According to PBEsol+DMFT, tetragonal NbTiPb2O6 (space group P4/mmm) (+2% biaxial strain in the (001) plane, other dimensions held) has a Sommerfeld coefficient of 8.93 mJ/(mol K²). At the PBEsol+DMFT level, orthorhombic Zn4NiPtLa2 (space group Amm2) shows a Sommerfeld coefficient of 8.552 mJ/(mol K²). At the PBEsol+DMFT level, tetragonal Pd2Fe2Sc3Zr (space group I4mm) shows a Sommerfeld coefficient of 14.352 mJ/(mol K²). At the PBEsol+DMFT level, cubic W4Mn8TiTa3 (space group Pm-3m) shows a Sommerfeld coefficient of 28.30 mJ/(mol K²). At the PBEsol+DMFT level, orthorhombic NiHf3O (space group Cmcm) shows a Sommerfeld coefficient of 9.140 mJ/(mol K²). According to PBEsol+DMFT, tetragonal Pd2Fe5Cr (space group I4/mmm) has a Sommerfeld coefficient of 119.44 mJ/(mol K²). According to PBEsol+DMFT, the (101) surface of Ni4Zn (space group I4/m) (8.9 Å film) has a Sommerfeld coefficient of 63.05 mJ/(mol K²). According to PBEsol+DMFT, cubic SnCo7 (space group Fm-3m) has a Sommerfeld coefficient of 83.52 mJ/(mol K²). According to PBEsol+DMFT, orthorhombic ordered Ta1.5Nb1.5W2Mo2 (space group Cmmm) has a Sommerfeld coefficient of 9.450 mJ/(mol K²). At the PBEsol+DMFT level, A15 Cr3Si shows a Sommerfeld coefficient of 7.772 mJ/(mol K²). At the PBEsol+DMFT level, hexagonal ZnV3N2 (space group P6_3/mmc) shows a Sommerfeld coefficient of 11.964 mJ/(mol K²). Measurements on NbS2 (P63/mmc) find a Sommerfeld coefficient of 18.39 mJ/(mol K²) (below 10 K, from the heat capacity, on a polycrystal). According to PBEsol+DMFT, 1T-NbS2 (space group P-3m1) has a Sommerfeld coefficient of 5.229 mJ/(mol K²).